Simulation summary

Formula, Space group, System, Method, Remark, Result
tetragonal Ca3Mn2CmO8, "P4mm, no. 99", -, r²SCAN+U, -, magnetic moment per Cm site -6.24 μB
monoclinic Nb2Hf2B3, "C2/m, no. 12", -1% biaxial strain in the (001) plane, PET-OMAD-S (machine-learned potential), -, E_strain 2.959 meV per atom; mean in-plane stress (negative in compression) -3.285 GPa
monoclinic CsH2Br3, "C2/c, no. 15", -, DFT-HSE06, -, calculated band gap Eg 5.71 eV
amorphous Ba37Zr32La31 oxide, -, -, r²SCAN+rVV10, a learned potential made the glass, specific mass 5.59 g cm⁻³
trigonal GaCoIO6, "P-31c, no. 163", -, DFT-HSE06, -, calculated direct band gap 3.15 eV; calculated fundamental gap including spin–orbit effects 3.05 eV
monoclinic Bi2AgSe3Cl, "P21/m, no. 11", -, r²SCAN+rVV10, -, maximum phonon frequency 198 cm^-1; maximum longitudinal phonon frequency at the Gamma point 197 cm^-1; arithmetic mean of the phonon frequencies 104 cm^-1; ΘD from the first moment of the phonon DOS 200 K; largest gap in the phonon spectrum 0 cm^-1; E_ZPE 19.4 meV per atom
α-KNO3, "Pnma, no. 62", mobile electrons, HSE06 + spin-orbit coupling, -, largest ratio of power factor to scattering time at room temperature 5.3 ×10¹⁰ W/(m K² s); largest ratio of power factor to scattering time at 600 K 13 ×10¹⁰ W/(m K² s); largest ratio of power factor to scattering time at 900 K 19 ×10¹⁰ W/(m K² s)
monoclinic NF7C, "Cm, no. 8", -, DFT-r2SCAN, -, magnetic moment 0.00 μB per atom
L11 PdPt, -, -, DFT-r2SCAN, -, volume 15.1 A^3/atom
monoclinic LaTlP2S6, "P21/c, no. 14", -, "an estimate of Ce³⁺'s light (r²SCAN+U ΔSCF and a learned potential's force constants, scaled to measurement)", -, estimated Ce³⁺ 5d→4f emission energy 3.08 eV
rhombohedral B2PSb, "R3m, no. 160", +1.5% uniaxial strain along [0001], DFT-HSE06, -, calculated lowest direct bandgap 1.768 eV
monoclinic Zn5Pd2Sr5, "C2/m, no. 12", -, DFT-r2SCAN, -, shortest Pd–Zn bond length 2.56 Å; smallest zinc–zinc separation d_min 2.82 Å; shortest Sr–Pd bond length 3.17 Å; shortest Sr–Zn bond length 3.21 Å